{"compound": "Sr3Sc2O5Br2", "space_group": "#139", "method": "HSE06+D3", "mean atomic volume [Å3/atom]": 16.9}
{"compound": "Ba2Cu2NpSe5", "space_group": "C2/m", "method": "r²SCAN+rVV10", "mean atomic volume [Å3/atom]": 25.7}
{"compound": "Pd3Te8", "space_group": "#148", "method": "r²SCAN+rVV10", "mean atomic volume [Å3/atom]": 25.2}
{"compound": "Sn3PbS3Se", "space_group": "#8", "method": "AM05", "mean atomic volume [Å3/atom]": 24.9}
{"compound": "Mg2La3Ag", "space_group": "P4/mmm", "method": "r²SCAN+D3(BJ)-ATM", "mean atomic volume [Å3/atom]": 29.6}
{"compound": "Tb2OS2", "space_group": "#14", "method": "r2SCAN", "mean atomic volume [Å3/atom]": 19.5}
{"compound": "Ga2AlBAs4", "space_group": "#121", "method": "GFN1-xTB (tight binding)", "mean atomic volume [Å3/atom]": 20.2}
{"compound": "Hg2I4BrCl", "space_group": "#1", "method": "PET-MAD-S 1.6+D3(BJ) (machine-learned potential)", "mean atomic volume [Å3/atom]": 37.2}
{"compound": "PbCr2SeO8", "space_group": "#65", "method": "r²SCAN+U", "mean atomic volume [Å3/atom]": 10.7}
{"compound": "Ti4Cr", "space_group": "#87", "system": "(001) in-plane biaxial strain of -3%", "method": "CHGNet 0.3.0 (machine-learned potential)", "mean atomic volume [Å3/atom]": 15.7}
{"compound": "HgMgTe2", "space_group": "#160", "method": "PET-OMat-S (machine-learned potential)", "mean atomic volume [Å3/atom]": 35.7}
{"compound": "Fe3Si", "space_group": "#225", "system": "uniaxial strain ∥ [001]: -2.4%", "method": "PET-OMat-S (machine-learned potential)", "mean atomic volume [Å3/atom]": 10.8, "lab value": "unstrained Fe3Si (Fm-3m): volume = 11.24 Å³/atom (diffraction)"}